{"formula": "orthorhombic AuAg2Ca6", "sg": "#71", "xc": "r²SCAN", "formation energy per atom [eV atom⁻¹]": -0.30}
{"formula": "Mg2WO5", "sg": "Cmcm", "xc": "r²SCAN", "ε_inf": 3.86, "index of refraction (n)": 1.96, "double refraction": 0.138, "sub-bandgap reflectance": 0.106, "αel [Å³ per formula unit]": 11.1, "wavenumber of the highest-lying longitudinal polar phonon [1/cm]": 916}
{"formula": "rhombohedral ScCl3", "sg": "#148", "xc": "GGA-PBE", "atomic volume [Å³ per atom]": 31.0, "expt.": "volume = 26.11 Å³/atom (293 K, diffraction)"}
{"formula": "NdScO3", "sg": "Pnma", "xc": "r²SCAN", "√⟨u²⟩ per Cartesian component for Nd at 0 K [Å]": 0.033, "√⟨u²⟩ per Cartesian component for Sc at 0 K [Å]": 0.039, "√⟨u²⟩ per Cartesian component for O at 0 K [Å]": 0.057}
{"formula": "rhombohedral Li2GeWO6", "sg": "#146", "xc": "r2SCAN shifted to the HSE06 gap", "refractive index at 589 nm (E ⊥ c)": 2.15, "nc(589 nm)": 1.95}
{"formula": "monoclinic NiBSe3", "sg": "#12", "xc": "HSE", "computed electronic band gap of a single layer [eV]": 0.57}
{"formula": "monoclinic IrCo3Se8", "sg": "#12", "xc": "r2SCAN+rVV10", "formation energy per atom [eV atom⁻¹]": -0.30}
{"formula": "RaSnSeS2", "sg": "Pnma", "xc": "HSE06+D3", "computed Eg^dir [eV]": 1.07, "computed energy gap including spin-orbit interaction [eV]": 1.00, "E_compound − E_competing phases [meV/atom]": 97}
{"formula": "trigonal Mg4Ca3Sr2", "sg": "#164", "xc": "r²SCAN", "mean Bader effective charge QB of Sr [e]": 1.12, "mean Bader effective charge QB of Ca [e]": 1.13, "mean Bader effective charge QB of Mg [e]": -1.41}
{"formula": "Y2Be2SiO7", "sg": "P-421m", "case": "at 300 K", "xc": "r²SCAN", "50% quantile of the κL-weighted phonon frequency distribution for a 100 nm grain size [1/cm]": 94, "90% quantile of the κL-weighted phonon frequency distribution for a 100 nm grain size [1/cm]": 335}
{"formula": "tetragonal AlMo2V", "sg": "#131", "xc": "r²SCAN", "electron occupation of the 3d subshell per vanadium atom": 3.9, "EF-referenced center of mass of the occupied V 3d partial DOS [eV]": -1.33, "electron occupation of the 4d subshell per molybdenum atom": 5.3, "EF-referenced center of mass of the occupied Mo 4d partial DOS [eV]": -2.30, "electron occupation of the 3p subshell per aluminum atom": 2.3, "EF-referenced center of mass of the occupied Al 3p partial DOS [eV]": -2.76}
{"formula": "orthorhombic Bi2GaRb3", "sg": "#72", "xc": "r2SCAN+rVV10", "energy separation between the two highest valence bands [eV]": 0.01}
{"formula": "orthorhombic Al5Ta2Ge5", "sg": "#63", "xc": "r²SCAN", "electron occupation of the 4p subshell per germanium atom": 2.9, "EF-referenced center of mass of the occupied Ge 4p partial DOS [eV]": -3.56}
{"formula": "cubic perovskite SrGeO3", "xc": "r²SCAN", "remark": "without LO-TO splitting", "ω_max(Γ) [1/cm]": 615}
{"formula": "tetragonal AuIrZr2", "sg": "#123", "xc": "r²SCAN", "Zr-4d N(EF) per eV per Zr atom": 1.15, "Ir-5d N(EF) per eV per Ir atom": 0.50, "Au-5d N(EF) per eV per Au atom": 0.12}
{"formula": "monoclinic Hf2Lu2O7", "sg": "#12", "xc": "r²SCAN", "magnetic moment per atom [μB per atom]": 0.00}
{"formula": "TaP2O7", "sg": "Pa-3", "xc": "r²SCAN", "effective density of states in the valence band at 300 K [cm^-3]": 1e+21, "energy offset ΔE to the next same-spin valence band [eV]": 0.00}
{"formula": "monoclinic Co4(C2O4)(PO4)2·2H2O", "sg": "#14", "xc": "r2SCAN+U+rVV10", "me*[010] [m0]": 5.5, "electron m* at 6° relative to the a–b plane normal [m0]": 33}
{"formula": "trigonal Bi2Mg2Sr", "sg": "#164", "xc": "GW (G0W0@r2SCAN)", "computed electronic band gap [eV]": 1.50}
{"formula": "rhombohedral ordered SnAs0.5P0.5", "sg": "#166", "xc": "r²SCAN", "density of states at the Fermi level [per eV per atom]": 0.31}
{"formula": "monoclinic CrCoY2O6", "sg": "#14", "xc": "HSE", "magnitude of the largest Cr magnetic moment within atomic spheres [μ_B]": 2.41}
{"formula": "tetragonal AgPN2 (301) surface", "sg": "#122", "xc": "r2SCAN+rVV10", "remark": "may be polar", "γ_surf [J/m²]": 2.01}
{"formula": "Ag6SeSF2", "sg": "P1", "case": "electrons", "xc": "r2SCAN + SOC", "remark": "The undoped crystal's own electrons and holes change the coefficient by 10 μV/K or more up to 10¹⁸ per cm³ at 900 K, and the second set's often at heavier doping and lower temperature too. Those values hang on the gap, and on giving electrons and holes the same relaxation time. r2SCAN usually makes a gap too narrow. HSE06 gives these bands a gap of 1.28 eV", "S (900 K, doping 1e+18 cm⁻³) [μV K⁻¹]": -317, "S (900 K, doping 1e+19 cm⁻³) [μV K⁻¹]": -346, "S (900 K, doping 1e+20 cm⁻³) [μV K⁻¹]": -179}
{"formula": "LiCo5S8", "sg": "F-43m", "case": "at 300 K", "xc": "r²SCAN", "cubic anharmonic force as a percentage of the harmonic force at classical thermal displacements": 16, "four-phonon scattering as a percentage of all scattering of heat-carrying phonons": 4, "percent of lattice heat conduction due to interband phonon tunneling": 1}